beta-CuCNS (space group R3m), -3% biaxial (101̄0) strain at constant perpendicular cell length by WC → computed lowest direct bandgap 2.470 eV; vs experimental value: CuCNS (rhombohedral beta-CuCNS, R3m): smallest direct gap = 3.84 eV (film, UV-vis absorption)
In₂Zn₂MgO₆ (space group R3m), (112̄0) biaxial strain, ε = -2% by HISS → computed lowest direct bandgap 3.549 eV
Ga₃In₅Te₄Se₄ (space group P3m1), (0001) biaxial strain, ε = -0.5% by HSE06+D3 → computed lowest direct bandgap 0.826 eV, strain energy per atom 0.420 meV/atom, mean in-plane stress (negative in compression) -0.510 GPa
TaSr₅Sb₃O₁₅ (space group P3m1) by HSE06 → computed lowest direct bandgap 2.848 eV
stannite HgCu₂SiTe₄, +2% axial strain along [100] at fixed cross-section by HSE06 → computed lowest direct bandgap 0.759 eV, strain energy per atom 2.334 meV/atom, σ (uniaxial, tension positive) 1.419 GPa
epsilon-In₂S₃ by DD-RSH-CAM → computed lowest direct bandgap 1.768 eV; vs experimental value: In2S3 (β, tetragonal, spinel type, I41/amd): smallest direct gap = 2.03 eV
RbCuF6 (space group R-3m) by HSE06 → computed lowest direct bandgap 2.618 eV, direction-averaged hole mass m_h (harmonic mean) 4.803 m0
Ag6GeSO8 (space group I41/amd), +4.5% shear strain between [100] and [001] by HSE06 → computed lowest direct bandgap 0.793 eV